Compound	Space group	Case	measured	Method	Remark	Result
tetragonal perovskite BTO	-	F substituting for O (FO), Wyckoff 1b, (x, y, z) = (0.5, 0.5, 0.04)	-	HSE06	further charges may be stable; By its imaginary polar vibration the perfect crystal would distort at 0 K, and these numbers are for the undistorted form	300 K emission peak width (FWHM) for capture of a VBM hole by the 0 charge state 0.60 eV
monoclinic ScCa₂F₇	P2₁/c	-	-	HSE06	-	computed energy band gap 9.05 eV
Ba2Ca2P2Se	I4/mmm	-	-	r2SCAN + spin-orbit coupling	The undoped crystal's own electrons and holes change the coefficient by 10 μV/K or more up to 10¹⁸ per cm³ at 600 K and up to 10¹⁹ at 900 K, and the second set's often at heavier doping and lower temperature too. Those values, of which some even have their sign reversed, hang on the gap, and on giving electrons and holes the same relaxation time. r2SCAN usually makes a gap too narrow. HSE06 gives these bands a gap of 1.00 eV	intrinsic thermopower at 600 K -182 μV K⁻¹; intrinsic thermopower at 900 K -167 μV K⁻¹
silicon	-	migration of the As interstitial, diamond-cubic, q = -1	-	r²SCAN	-	energy barrier for migration in three dimensions 0.61 eV
orthorhombic SnLa₃Sb₂	Immm	-	-	r2SCAN+rVV10	-	unscreened intraband plasma energy 3.06 eV; minimum Drude plasma frequency over polarization directions 2.47 eV; lowest-energy plasmon 13.47 eV; percentage of solar radiation absorbed by an opaque slab 60 %; light transmittance τ_v of a 10 nm layer 45 %; hyperbolic window width 0.00 eV
monoclinic C₁₇H₁₅CdNO₆	C2/c	neutral H vacancy (VH), 8f site at (0.14, 0.41, 0.91), H-rich conditions	-	r2SCAN+rVV10	-	unrelaxed defect formation energy 2.29 eV; Δμ_tot 1 μB
Ba2MgGe2O7	P-421m	(001) surface, ending in 2 Ba over 2 O, from the bulk band edges	-	HSE06	-	surface IP 4.36 eV
orthorhombic Mn₂Sr₂O₅	Cmmm	-	-	r2SCAN+U shifted to the HSE06 gap	-	computed absorption onset relative to the band gap 0.38 eV; direct absorption onset at α = 10 μm⁻¹ 3.09 eV; direct-transition absorption coefficient α(589 nm) 0.00 per μm; theoretical maximum power conversion efficiency of a 0.5 μm thick solar cell from direct absorption 11.2 %
Li2HgSiSe3Te	Cm	-	-	r2SCAN+rVV10	doubtful: it includes the strain energy of another functional's geometry	formation energy from the elements -0.74 eV/atom
tetragonal MoTi₂P₂	P4/mbm	-	-	r²SCAN	-	reflectance at 450 nm 48 %; reflectance at 550 nm 52 %; reflectance at 633 nm 57 %; reflectance at 650 nm 58 %
kagome-staircase nickel orthovanadate	-	temperature: 300	-	Boltzmann equation in PET-OMat, on a structure that the potential relaxed and DFT didn't	without scattering by spins	mean lattice thermal conductivity κ_L at 300 K (BTE, machine learning potential) 9.18 W/m·K; lattice contribution to the thermal conductivity at 300 K, maximum over all directions (Boltzmann transport, machine-learnt potential) 10.29 W/m·K; lattice thermal conductivity along the least conductive direction at 300 K (BTE, machine-learned potential) 8.25 W/m·K; MLIP-based Boltzmann-transport lattice thermal conductivity anisotropy (highest/lowest direction) at 300 K 1.25; κ_L,avg (300 K, isotopically pure, BTE, MLIP) 9.25 W/m·K; a-axis lattice thermal conductivity at 300 K (BTE, machine-learned potential) 10.29 W/m·K
orthorhombic Sr₄Ba₃O₇	Immm	Ba vacancy (VBa), 4i position, fractional coordinates 0, 0, 0.15	-	r2SCAN with HSE06 band edges	further charges may be stable	ZPL of the conduction-band-to-defect transition (initial charge state -1) 2.99 eV; lattice reorganization energy λ (e⁻ capture, initial q = -1) 0.84 eV; mean phonon energy ħω for electron capture at q = -1 39 meV; lower bound on the electron–phonon coupling strength (Huang–Rhys S) for electron capture at defect charge -1 21.7; classical barrier for nonradiative electron capture in the -1 charge state 1.37 eV; E_em (radiative e⁻ capture, initial charge -1) 2.15 eV
monoclinic MnBa₂O₃(010) slab	C2/c	terminated by half a plane of Mn₄O₂ over 2 O	-	r2SCAN+U	-	computed E_gap at the surface 1.61 eV
amorphous Fe49Co27Ta18B6	-	-	-	r²SCAN	a learned potential made the glass	harmonic heat capacity at 500 K 0.313 J/(g K); harmonic heat capacity at 600 K 0.317 J/(g K)
tetragonal Al₂Te₅	I4/m	T/K = 300	-	r2SCAN+rVV10	-	frequency ω at which the normalized cumulative κ_L reaches 50% 32 cm⁻¹; frequency ω at which the normalized cumulative κ_L reaches 90% 91 cm⁻¹
NbBO₄(100) [I4₁/amd]/Ge(110) [Fd-3m] interface	-	-	-	r2SCAN+rVV10	-	work of separation W_sep 1.30 J/m2; shortest interatomic distance across the interface 1.88 Å; interface dipole Δ 0.33 eV
rhombohedral thallium bismuth selenide	R3m	-	-	LDA	without LO-TO splitting	highest Γ-point phonon frequency 152 cm⁻¹
La5Si3O	P63/mcm	-	-	r²SCAN	-	real dielectric function ε_1(633 nm) 8.5; optical dielectric constant (imaginary part, 633 nm) 12
La2CoGa	Cmcm	-	-	r²SCAN	-	number of 4s electrons per gallium atom in filled states 1.3; barycentre of the filled part of the Ga 4s band referenced to the Fermi energy -6.01 eV; number of 4p electrons per gallium atom in filled states 2.2; barycentre of the filled part of the Ga 4p band referenced to the Fermi energy -1.35 eV
tetragonal Zn₄MgSr₅	P4/mmm	-	-	r²SCAN	-	stiffness coefficient c11 44.9 GPa; stiffness coefficient c12 16.6 GPa; stiffness coefficient c13 18.0 GPa; stiffness coefficient c33 39.7 GPa; stiffness coefficient c44 21.5 GPa; stiffness coefficient c66 20.6 GPa
triclinic TiMg₄N₄	P-1	interstitial Mg (Mgᵢ)	-	r2SCAN with HSE06 band edges	further charges may be stable	N_unpaired (q = +2) 0.00; N_unpaired (q = +1) 1; N_unpaired (q = 0) 0.00
orthorhombic Sn₂Ir₂Li	Pmmn	-	-	r²SCAN	-	N(E) within ~0.4 eV of E_F 0.381 states/eV per atom
monoclinic HgCd₂Mg₃Te₆	Cm	[100] axis strained uniaxially by -1.5%	-	PBEsol	-	hole conductivity effective mass (directional harmonic mean) 0.250 m0; strain energy 0.863 meV atom⁻¹; uniaxial stress σ (positive in tension) -0.519 GPa
orthorhombic VYO₃	Imma	-	VYO3 (Pnma): highest magnon energy 35 meV (roughly, at 5 K, by inelastic neutron scattering, on a powder); VYO3 (distorted perovskite, Pnma): Néel temperature 110 K (V sublattice, onset of weak ferromagnetism, magnetic measurement)	r2SCAN+U	-	Néel point 153 K; magnetic ordering temperature in the mean-field approximation 217 K; Weiss constant θ 95 K; bandwidth of spin-wave excitations 101 meV; maximum magnon velocity 10 km s⁻¹